Computed values

luzonite-type InGa₃N₄ | GW (G0W0@r²SCAN) | calculated energy band gap 2.3 eV; vs experiment: InGa3N4 (alloy, P63mc): band gap = 2.55 eV (film, 105 nm, 295 K, optical transmission)
CaCo4O8 (C2/m) | HSE06 hybrid DFT | calculated energy band gap 1.7 eV
K₂YPuS₄ (P2/m) | HSE06 hybrid DFT | calculated energy band gap 2.1 eV
TbSeBr (Pmmn) | HSE06 hybrid DFT (remark: 4f levels left out) | calculated energy band gap 3.2 eV
RbSi₂BO₆ (P2₁2₁2₁) | r2SCAN meta-GGA | calculated energy band gap 6.1 eV
C₁₀H₃₂CoN₆O₁₆S₂ (P-1) | HSE06 hybrid DFT | calculated energy band gap 3.6 eV
MnPdSb₄ (P2/m), up-up-down-down spin configuration | HSEsol | calculated energy band gap 0.0 eV
Ti₂WO₆ (Pnnm) | r²SCAN+U | calculated energy band gap 1.1 eV
LiPbNdIrO₆ (Pc) | r2SCAN meta-GGA (remark: 4f levels left out) | calculated energy band gap 0.2 eV
ReO3-type AlF₃ | GW (G0W0@r²SCAN) | calculated energy band gap 13.4 eV; vs experiment: AlF3 (R-3c): band gap = 11.0 eV (approximate value)
tetragonal BaZn₂As₂ | GW (G0W0@HSE06) | calculated energy band gap 0.7 eV; vs experiment: band gap = 0.23 eV (tetragonal ThCr2Si2-type (beta), ceramic, four-probe dc conductivity)
BiScGeO₅ (C2/c) | HSE06 hybrid DFT | calculated energy band gap 3.8 eV